Computed values

YFe2Si2 [I4/mmm] by DFT-PBE -> maximum magnetic moment on an individual atom 0.43 μ_B, magnetic polarization J 0.00 T, absolute value of the spin polarization at EF 0.0 %, FM stabilisation energy against the most favourable competing order 0.0 meV per magnetic atom
cubic intermetallic TaCu26 [Fm-3m] by DFT (r2SCAN) -> theoretical density 9.60 g/cm3, E_hull (compound itself excluded from the hull) 57 meV/atom, cohesive energy Ec 3.99 eV/atom, N(EF) 0.50 per eV per atom
BiUO4 [R-3m] by r²SCAN+rVV10 -> maximum magnetic moment on an individual atom 0.88 μ_B, magnetic polarization J 0.14 T
Ga2TeSe2 [Cc] by r²SCAN+rVV10 with independent particles and r²SCAN+rVV10's gap -> high-frequency dielectric constant ε∞ in the independent-particle approximation 9.43, spread of the absorption onset energy E_onset between polarisations 0.50 eV
Li3VO4 [Pmn21] by DFT (r2SCAN) -> volume per atom 10.5 Å³ per atom [experiment: volume = 10.65 Å³/atom (diffraction)]
LiAlSnSe4 [I-4] by DFT (r2SCAN) -> theoretical density 4.15 g/cm3, E_hull (compound itself excluded from the hull) 19 meV/atom, cohesive energy Ec 3.54 eV/atom
orthorhombic lead lanthanum fluoride (Pb2LaF7) [Imm2] by hybrid DFT (HSE06) -> magnetic moment per atom 0.00 μB/atom
orthorhombic V2Cs2HF5 [Cmcm] by r²SCAN+U -> ΔEf -2.57 eV/atom
orthorhombic ZnHg3Se2Cl4 [Cmc21] by DFT (r2SCAN) -> ΔEf -0.81 eV/atom
rhombohedral tin phosphide (SnP3) [R-3m] by DFT (r2SCAN) -> current spin polarisation (positive for majority spin) 0.0 %, smallest principal value of the plasma frequency tensor 3.19 eV, largest principal plasma frequency 4.50 eV, resistivity–mean free path product 27.3 10⁻¹⁶ Ω m², resistivity × electron MFP, best axis 19.6 10⁻¹⁶ Ω m², resistivity scaling figure of merit ρ0 × λ (worst axis) 34.0 10⁻¹⁶ Ω m²
trigonal potassium lutetium zinc germanide (K2Lu3Zn6Ge4) [P-3m1], wavelength: 633, thickness: 10 by r²SCAN, for the best-conducting or the mean polarisation (remark: above a zero of ε1 at 0.81 eV that is too damped to count) -> first plasmon energy Ep (best-conducting or mean polarisation) 13.39 eV
cubic hafnium platinum silicide (HfPtSi) [F-43m] by DFT (LDA) -> volume per atom 18.1 Å³ per atom [experiment: HfPtSi (Pnma): volume = 15.91 Å³/atom (diffraction)]
cubic iron cobalt silicide (Fe3Co4Si) [Im-3m] by DFT (r2SCAN) -> volume per atom 11.2 Å³ per atom
tetragonal VNb2CN2 [I4mm] by DFT-PBEsol -> density of states within about 0.2 eV of the Fermi energy 0.705 states/eV per atom, Voigt–Reuss–Hill shear modulus 162.4 GPa, isotropic Young's modulus in the Voigt–Reuss–Hill (VRH) scheme 416.4 GPa, elastic modulus C11 545.5 GPa, elastic modulus C12 273.7 GPa, elastic modulus C13 134.9 GPa
CdCu2 Laves phase [P63/mmc] by DFT (r2SCAN) -> theoretical density 9.29 g/cm3, N(EF) 0.34 per eV per atom
tetragonal hafnium titanium hydride (Hf3TiH8) [I4/mmm] by TPSS (remark: doubtful: it includes the strain energy of another functional's geometry) -> ΔEf -0.54 eV/atom
CsRbTe [P4/nmm] by r²SCAN+rVV10 -> volume per atom 49.0 Å³ per atom
cubic intermetallic Li2AgSn [F-43m] by PET-OMAD-S (machine-learned potential) (remark: without LO-TO splitting) -> maximum zone-center phonon frequency (no LO-TO splitting) 337 1/cm
orthorhombic K2UO5 [Immm] by r²SCAN+rVV10 -> computed bandgap 1.69 eV
ZnAl2As4 [C2/c] by DFT (r2SCAN) -> volume per atom 23.3 Å³ per atom
tetragonal potassium hafnium titanium nitride (KHfTiN3) [I4mm] by DFT (r2SCAN) -> theoretical density 6.06 g/cm3, E_hull (compound itself excluded from the hull) -45 meV/atom, cohesive energy Ec 5.90 eV/atom
tetragonal strontium molybdenum oxide (Sr2MoO4) [I4/mmm] by r²SCAN+U -> transport spin polarization for the optimal current direction 0.0 %, maximum altermagnetic splitting ΔE_max 0.00 eV, mean altermagnetic band splitting 0.000 eV, energy gain of the most stable altermagnetic configuration over the lowest non-altermagnetic one -1.5 meV per magnetic atom
tetragonal intermetallic La2MgAg2 [P4/mbm] by DFT (r2SCAN) -> theoretical density 6.18 g/cm3, E_hull (compound itself excluded from the hull) 1 meV/atom, cohesive energy Ec 3.33 eV/atom, N(EF) 1.01 per eV per atom
orthorhombic chromium sulfide (CrS) [Cmcm] by DFT (r2SCAN) -> maximum magnetic moment on an individual atom 3.31 μ_B, magnetic polarization J 0.00 T, absolute value of the spin polarization at EF 0.0 %, FM stabilisation energy against the most favourable competing order -71 meV per magnetic atom [experiment: CrS (C2/c): ordered moment = 3.4 μB (for Cr, 77 K)]
rhombohedral intermetallic RuRh2Pd5 [R-3m] by DFT-PBE -> volume per atom 14.8 Å³ per atom
Na4BiGaO6 [C2] by a calculation of effective masses (r²SCAN on HSE06's structure, without spin-orbit coupling) -> smallest principal effective mass of holes 6.73 m_e, effective hole mass mh* along the direction of largest mass 22.51 m_e, splitting between the top two valence bands at the VBM 0.11 eV, smallest splitting between the lowest and next conduction bands near the conduction band minimum 3.93 eV, minimum energy spacing between the highest and second-highest valence bands near the band edge 0.00 eV
monoclinic Si13C3 [Pm], neutral vacancy on the silicon sublattice (site 4 of 13), 32-atom host supercell by DFT-PBE -> mean radial shift ⟨Δr⟩ of the defect's first neighbours (negative if inward) -0.368 angstrom, maximum host-atom displacement 0.466 angstrom
Pd, +1.5% (001) biaxial strain by DFT-PBE -> in-plane ρλ product 4.098 10⁻¹⁶ Ω m², ρλ along the c-axis 4.215 10⁻¹⁶ Ω m²
tetragonal intermetallic Mg8Pd [I4/mmm] by DFT-PBE -> bulk modulus K 43 GPa
InSiTe3 [R-3] by DFT (r2SCAN) -> theoretical density 5.31 g/cm3, cohesive energy Ec 3.09 eV/atom
trigonal magnesium cadmium iodide (MgCd2I6) [P-31m], (2-1-12) surface plane by r²SCAN+rVV10 -> γ_surf 0.20 J/m2
orthorhombic lead titanium technetium oxide (Pb2TiTcO6) [Pma2] by DFT (r2SCAN) -> theoretical density 8.65 g/cm3, cohesive energy Ec 5.38 eV/atom